First-principles data

With r²SCAN, we obtain for Na2WO4 (disodium tungstate) (Fd-3m, #227) an electric field gradient (EFG) Vzz at sodium nuclei of 0.97 ×10²¹ V/m², an EFG asymmetry parameter η at the Na site of 0.00, a Na NQCC (absolute value) of 2.43 MHz, a highest zero-field quadrupole resonance frequency of the Na nuclei of 1.21 MHz, an electric field gradient (EFG) Vzz at tungsten nuclei of 0.00 ×10²¹ V/m² and an electric field gradient (EFG) Vzz at oxygen nuclei of 2.16 ×10²¹ V/m². With r²SCAN, we obtain for Ba4SrIr3O12 (C2/m, #12) an orbital-resolved DOS at EF for Ba 5d (eV⁻¹ per Ba atom) of 0.069, an orbital-resolved DOS at EF for Sr 4d (eV⁻¹ per Sr atom) of 0.055, an orbital-resolved DOS at EF for Ir 5d (eV⁻¹ per Ir atom) of 1.10 and an orbital-resolved DOS at EF for O 2p (eV⁻¹ per O atom) of 0.24. Calculations on Pd15CuIn4 (P4/mmm, #123) with r²SCAN yield an average partial charge on palladium by Bader partitioning of -0.25 e, an average partial charge on copper by Bader partitioning of 0.31 e and an average partial charge on indium by Bader partitioning of 0.85 e. When NaCuPO4 (P21/c) is measured, the volume is 10.92 Å³/atom (297 K, diffraction). With r²SCAN, we obtain for α-NaCuPO4 a mean atomic volume of 11.9 Å³/atom. With r²SCAN with HSE06 band edges, we obtain for lithium incorporated on the strontium sublattice in Sr2InTaO6 (P2_1/c, #14) an emission FWHM at 300 K for electron capture in charge state 0 of 0.65 eV. Calculations on Rb2NiO3 (Cmcm) with r²SCAN yield a maximum atomic magnetic moment μ_max of 1.79 Bohr magnetons, a spontaneous magnetization of 0.00 T and an energy of the lowest non-ferromagnetic order relative to the ferromagnetic state of -275 meV per magnetic atom. Calculations on a magnesium vacancy defect in MgZnSe2 (Cm, #8) (at (0, 0, 0), Wyckoff 2a) with HSE (remark: further charges may be stable) yield an ε(2+/0) − Ev of 0.79 eV, an Ec − ε(2+/0) of 2.21 eV, an ε(0/1-) − Ev of 0.89 eV, an Ec − ε(0/1-) of 2.10 eV, an ε(1-/2-) − Ev of 1.20 eV and an Ec − ε(1-/2-) of 1.80 eV. With r²SCAN, we obtain for Ba(SeH)F (Amm2) a valence-band separation Ev1 − Ev2 of 0.37 eV. Calculations on La2HgSb4 (P-4m2, #115) with r²SCAN+rVV10 yield a compression modulus of 60 GPa. Calculations on NaInHfF6 (P312, #149) with GGA-PBEsol yield a θD from elastic constants of 168.8 K. With r²SCAN, we obtain for Fr2Bi2O5 (P1) a mean atomic volume of 23.9 Å³/atom. Calculations on LaMgFeSnO6 (Pc, #7) with HSE yield a largest sphere-integrated Fe moment magnitude of 4.02 Bohr magnetons. Calculations on Na2CaP4O12 (P4/nbm, #125) (gap: HSE06, wavelength: 589, thickness: 500) with r²SCAN with independent particles and HSE06's gap, at 589 nm yield a real part of the refractive index at 589 nm (provided the direct gap exceeds the photon energy) of 1.58 and a birefringence Δn at 589 nm for a photon energy below the direct gap of 0.015. With r²SCAN+rVV10, we obtain for the Pb (111)/HfO2 (110) (polar orthorhombic hafnia type) interface (remark: this method failed a lab check: a work of adhesion's change between two substrates) a W_sep of 0.72 J/m², an adhesion work (no more than twice the surface energy of the metal) of 0.72 J/m² and a contact angle (CA) of 57 deg. With SCAN, we obtain for Mg10N4SeS3 (P1, #1) an effective mass of electrons of 0.25 mₑ. Calculations on hole carriers in pseudocubic Si3P4 (P-43m, #215) with r²SCAN with spin–orbit coupling (remark: The undoped crystal's own electrons and holes change the coefficient by 10 μV/K or more up to 10¹⁸ per cm³ at 600 K and up to 10¹⁹ at 900 K, and the second set's often at heavier doping and lower temperature too. Those values hang on the gap, and on giving electrons and holes the same relaxation time. r2SCAN usually makes a gap too narrow. HSE06 gives these bands a gap of 1.02 eV) yield a Seebeck coefficient at 300 K and a carrier concentration of 1e+18 cm⁻³ of 604 μV/K, a Seebeck coefficient at 300 K and a carrier concentration of 1e+19 cm⁻³ of 411 μV/K, a Seebeck coefficient at 300 K and a carrier concentration of 1e+20 cm⁻³ of 239 μV/K and a Seebeck coefficient at 300 K and a carrier concentration of 1e+21 cm⁻³ of 89 μV/K.